Computed values

CaSc4 (I4/mmm) / DFT (r2SCAN) / energy above the ground-state hull 113 meV atom⁻¹ / cohesive energy Ec 3.53 eV/atom / N(EF) 0.49 per eV per atom / bare electronic specific heat coefficient γ 5.80 mJ/(mol K²) / calculated density 2.61 g/cm^3
AgB3Ir4 (Pmmm) / DFT (r2SCAN) / energy above the ground-state hull 30 meV atom⁻¹ / cohesive energy Ec 6.44 eV/atom / N(EF) 0.33 per eV per atom / bare electronic specific heat coefficient γ 6.16 mJ/(mol K²) / calculated density 15.79 g/cm^3 / E_form (SOC) -0.178 eV/atom
CuHfLa (P4/nmm) / DFT (r2SCAN) / energy above the ground-state hull 64 meV atom⁻¹ / cohesive energy Ec 4.80 eV/atom / N(EF) 0.88 per eV per atom / bare electronic specific heat coefficient γ 6.21 mJ/(mol K²) / calculated density 9.15 g/cm^3 / E_form (SOC) -0.072 eV/atom
CoRh4TiZn2 (P4/mmm) / DFT (r2SCAN) / energy above the ground-state hull 38 meV atom⁻¹ / cohesive energy Ec 4.79 eV/atom / N(EF) 0.63 per eV per atom / bare electronic specific heat coefficient γ 11.76 mJ/(mol K²) / calculated density 9.99 g/cm^3
CSc3 (R-3m) / DFT (r2SCAN) / energy above the ground-state hull 78 meV atom⁻¹ / cohesive energy Ec 5.28 eV/atom / N(EF) 0.72 per eV per atom / bare electronic specific heat coefficient γ 6.76 mJ/(mol K²) / calculated density 3.05 g/cm^3
Ni7Sn (P-6m2) / DFT (r2SCAN) / energy above the ground-state hull 85 meV atom⁻¹ / cohesive energy Ec 4.46 eV/atom / N(EF) 1.19 per eV per atom / bare electronic specific heat coefficient γ 22.48 mJ/(mol K²) / calculated density 9.45 g/cm^3 / E_form (SOC) 0.018 eV/atom
Mg7Zn5 (C2/m) / DFT (r2SCAN) / energy above the ground-state hull 62 meV atom⁻¹ / cohesive energy Ec 1.65 eV/atom / N(EF) 0.28 per eV per atom / bare electronic specific heat coefficient γ 7.9 mJ/(mol K²) / calculated density 3.74 g/cm^3
Y4RhGa (C2/c) / DFT (r2SCAN) / energy above the ground-state hull 68 meV atom⁻¹ / cohesive energy Ec 4.67 eV/atom / N(EF) 0.64 per eV per atom / bare electronic specific heat coefficient γ 9.12 mJ/(mol K²) / calculated density 5.54 g/cm^3
Sr5ZnGa2 (I4/mcm) / DFT (r2SCAN) / energy above the ground-state hull 17 meV atom⁻¹ / cohesive energy Ec 2.31 eV/atom / N(EF) 0.52 per eV per atom / bare electronic specific heat coefficient γ 9.84 mJ/(mol K²) / calculated density 3.72 g/cm^3
La2Mg2Sn3 (C2/m) / DFT (r2SCAN) / energy above the ground-state hull 72 meV atom⁻¹ / cohesive energy Ec 3.65 eV/atom / N(EF) 0.46 per eV per atom / bare electronic specific heat coefficient γ 7.63 mJ/(mol K²) / calculated density 5.35 g/cm^3 / E_form (SOC) -0.643 eV/atom
HfIn5Ru (P4/mmm) / DFT (r2SCAN) / energy above the ground-state hull 101 meV atom⁻¹ / cohesive energy Ec 3.68 eV/atom / N(EF) 0.42 per eV per atom / bare electronic specific heat coefficient γ 7.00 mJ/(mol K²) / calculated density 9.43 g/cm^3 / E_form (SOC) -0.165 eV/atom
Co3GaN (Pm-3m) / DFT (r2SCAN) / energy above the ground-state hull 180 meV atom⁻¹ / cohesive energy Ec 4.44 eV/atom / N(EF) 0.34 per eV per atom / bare electronic specific heat coefficient γ 3.95 mJ/(mol K²) / calculated density 8.39 g/cm^3
Ti5Co4Zn (P4/mmm) / DFT (r2SCAN) / energy above the ground-state hull 15 meV atom⁻¹ / cohesive energy Ec 4.74 eV/atom / N(EF) 0.61 per eV per atom / bare electronic specific heat coefficient γ 14.3 mJ/(mol K²) / calculated density 6.53 g/cm^3
tau-boride B6Ni21Zr2 / DFT (r2SCAN) / energy above the ground-state hull 0.0 meV atom⁻¹ / cohesive energy Ec 5.41 eV/atom / N(EF) 0.66 per eV per atom / bare electronic specific heat coefficient γ 45.2 mJ/(mol K²) / calculated density 8.50 g/cm^3
melonite (nickel ditelluride) (NiTe2) / r2SCAN+rVV10 / energy above the ground-state hull 0.0 meV atom⁻¹ / cohesive energy Ec 3.55 eV/atom / N(EF) 0.52 per eV per atom / bare electronic specific heat coefficient γ 3.66 mJ/(mol K²) / calculated density 7.68 g/cm^3 / E_form (SOC) -0.243 eV/atom [experimental value: Sommerfeld coefficient = 4.59 mJ/(mol K²) (from the low-temperature heat capacity, on a single crystal), density = 7.575 g/cm³ (melonite, X-ray density), formation enthalpy = -0.304 eV/atom (298 K)]
CaIrZn3 (Cmcm) / DFT (r2SCAN) / energy above the ground-state hull 100 meV atom⁻¹ / cohesive energy Ec 3.03 eV/atom / N(EF) 0.51 per eV per atom / bare electronic specific heat coefficient γ 6.00 mJ/(mol K²) / calculated density 7.91 g/cm^3 / E_form (SOC) -0.302 eV/atom
Hf4C3N (R-3m) / DFT (r2SCAN) / energy above the ground-state hull 8 meV atom⁻¹ / cohesive energy Ec 7.98 eV/atom / N(EF) 0.14 per eV per atom / bare electronic specific heat coefficient γ 2.64 mJ/(mol K²) / calculated density 12.89 g/cm^3 / E_form (SOC) -1.339 eV/atom
Pd5Pt2Zn4 (C2/m) / DFT (r2SCAN) / energy above the ground-state hull 62 meV atom⁻¹ / cohesive energy Ec 3.87 eV/atom / N(EF) 0.35 per eV per atom / bare electronic specific heat coefficient γ 9.0 mJ/(mol K²) / calculated density 12.42 g/cm^3 / E_form (SOC) -0.432 eV/atom
B6Ta5 (Cmmm) / DFT (r2SCAN) / energy above the ground-state hull 0.0 meV atom⁻¹ / cohesive energy Ec 7.84 eV/atom / N(EF) 0.23 per eV per atom / bare electronic specific heat coefficient γ 5.9 mJ/(mol K²) / calculated density 13.76 g/cm^3 / E_form (SOC) -0.851 eV/atom
Rb2Sb2SrTl (Pmc2_1) / r2SCAN+rVV10 / energy above the ground-state hull 32 meV atom⁻¹ / cohesive energy Ec 2.58 eV/atom / N(EF) 0.16 per eV per atom / bare electronic specific heat coefficient γ 2.28 mJ/(mol K²) / calculated density 5.32 g/cm^3 / E_form (SOC) -0.660 eV/atom
Au2IrSc5 (Pbam) / DFT (r2SCAN) / energy above the ground-state hull 19 meV atom⁻¹ / cohesive energy Ec 5.06 eV/atom / N(EF) 0.76 per eV per atom / bare electronic specific heat coefficient γ 14.24 mJ/(mol K²) / calculated density 8.32 g/cm^3 / E_form (SOC) -0.819 eV/atom
MnPt6Zr (P4/mmm) / DFT (r2SCAN) / energy above the ground-state hull 0.0 meV atom⁻¹ / cohesive energy Ec 6.20 eV/atom / N(EF) 0.68 per eV per atom / bare electronic specific heat coefficient γ 12.88 mJ/(mol K²) / calculated density 17.47 g/cm^3 / E_form (SOC) -0.797 eV/atom
Ag8Sc2Zn (C2/m) / DFT (r2SCAN) / energy above the ground-state hull 73 meV atom⁻¹ / cohesive energy Ec 3.07 eV/atom / N(EF) 0.39 per eV per atom / bare electronic specific heat coefficient γ 10.0 mJ/(mol K²) / calculated density 8.63 g/cm^3
LaRuZn2 (P21/m) / DFT (r2SCAN) / energy above the ground-state hull 46 meV atom⁻¹ / cohesive energy Ec 3.61 eV/atom / N(EF) 0.63 per eV per atom / bare electronic specific heat coefficient γ 5.92 mJ/(mol K²) / calculated density 8.02 g/cm^3
AuMgY2 (P4/mmm) / DFT (r2SCAN) / energy above the ground-state hull 58 meV atom⁻¹ / cohesive energy Ec 3.86 eV/atom / N(EF) 0.79 per eV per atom / bare electronic specific heat coefficient γ 7.40 mJ/(mol K²) / calculated density 6.61 g/cm^3 / E_form (SOC) -0.529 eV/atom
Mg2Fe3As (R-3m) / DFT (r2SCAN) / energy above the ground-state hull 272 meV atom⁻¹ / cohesive energy Ec 3.44 eV/atom / N(EF) 0.79 per eV per atom / bare electronic specific heat coefficient γ 11.22 mJ/(mol K²) / calculated density 5.54 g/cm^3
Al2RuZr6 (P-62m) / DFT (r2SCAN) / energy above the ground-state hull 35 meV atom⁻¹ / cohesive energy Ec 5.69 eV/atom / N(EF) 1.05 per eV per atom / bare electronic specific heat coefficient γ 22.32 mJ/(mol K²) / calculated density 6.28 g/cm^3
Nb3O6Yb (P6_322) / DFT (r2SCAN) / energy above the ground-state hull 0.0 meV atom⁻¹ / cohesive energy Ec 6.75 eV/atom / N(EF) 0.51 per eV per atom / bare electronic specific heat coefficient γ 12.1 mJ/(mol K²) / calculated density 7.10 g/cm^3 / E_form (SOC) -2.919 eV/atom
Ga3NiRh4 (Pmmm) / DFT (r2SCAN) / energy above the ground-state hull 13 meV atom⁻¹ / cohesive energy Ec 4.95 eV/atom / N(EF) 0.32 per eV per atom / bare electronic specific heat coefficient γ 6.00 mJ/(mol K²) / calculated density 10.65 g/cm^3
Y8CuSe4S3 (R-3m) / DFT (r2SCAN) / energy above the ground-state hull 8 meV atom⁻¹ / cohesive energy Ec 5.40 eV/atom / N(EF) 0.57 per eV per atom / bare electronic specific heat coefficient γ 21.6 mJ/(mol K²) / calculated density 5.38 g/cm^3
IrMg3Zn2 (P2/m) / DFT (r2SCAN) / energy above the ground-state hull 112 meV atom⁻¹ / cohesive energy Ec 2.77 eV/atom / N(EF) 0.28 per eV per atom / bare electronic specific heat coefficient γ 4.02 mJ/(mol K²) / calculated density 6.81 g/cm^3 / E_form (SOC) -0.222 eV/atom
HfMo4Ta3 (P4/mmm) / DFT (r2SCAN) / energy above the ground-state hull 55 meV atom⁻¹ / cohesive energy Ec 6.72 eV/atom / N(EF) 0.96 per eV per atom / bare electronic specific heat coefficient γ 18.16 mJ/(mol K²) / calculated density 13.53 g/cm^3 / E_form (SOC) -0.131 eV/atom